Calculated properties

## AgCuIn2Se4 in I-42m
HSE06 results
theoretical electronic band gap: 0.62 eV
measured: AgCuIn2Se4 (alloy, I-42d): band gap = 1.09 eV (film, 300 K, optical transmission)

## TaYSrBaO$_6$ in I$\bar{4}$
r2SCAN results
atomic volume: 14.6 Å³ per atom

## gamma′-AlNi$_3$
r²SCAN+rVV10 results
single-crystal elastic constant C33: 283 GPa
single-crystal elastic constant C44: 159 GPa
single-crystal elastic constant C66: 159 GPa
measured: C44 = 125 GPa (quoted from Yoo)

## Ni$_2$ScSb in Fm$\bar{3}$m
SevenNet-0 (machine-learned potential) results
single-crystal elastic constant C11: 133.4 GPa
single-crystal elastic constant C12: 141.0 GPa
single-crystal elastic constant C44: 46.19 GPa